DFT results

[PBEsol+U] CrSnRuO6 (P42nm): frequency of the strongest IR mode = 481 cm^-1, absolute infrared intensity of the most intense band = 3684 km/mol, total IR intensity = 11043 km/mol, maximum polar-mode LO frequency ω_LO = 721 cm^-1
[r²SCAN+rVV10] C44H32O2P2 (C2): average QTAIM charge of C = -0.07 e, average QTAIM charge of H = 0.06 e, average QTAIM charge of P = 1.89 e, average QTAIM charge of O = -1.38 e
[r2SCAN] KGeNbO5 (P2_1/c): heat of formation = -2.40 eV per atom
[r²SCAN+D3(BJ)] LuBiO3(100) (Pnma), slab thickness = 9.1 Å: calculated E_g = 2.51 eV
[AM05] sillenite bismuth silicon oxide: calculated E_g = 2.46 eV [experiment: band gap 3.16 eV (powder, diffuse reflectance UV-vis absorption edge)]
[r²SCAN+rVV10] K6HgO2 (P-31m): V/N = 35.5 Å³ per atom
[r²SCAN with spin–orbit coupling] Sr2SnTe2S2 (P2_1/m), electrons in the conduction band (remark: The undoped crystal's own electrons and holes change the coefficient by 10 μV/K or more up to 10¹⁸ per cm³ at 600 K and up to 10¹⁹ at 900 K, and the second set's often at heavier doping and lower temperature too. Those values hang on the gap, and on giving electrons and holes the same relaxation time. r2SCAN usually makes a gap too narrow. HSE06 gives these bands a gap of 0.87 eV): maximum power factor per unit relaxation time (PF/τ) for Seebeck magnitudes ≥ 100 μV/K at 900 K = 35 ×10¹⁰ W/(m K² s)
[r2SCAN] YTa7O19 (P-6c2), at 300 K: wavenumber below which vibrational modes carry 50% of the heat current = 44 cm^-1, wavenumber below which vibrational modes carry 90% of the heat current = 212 cm^-1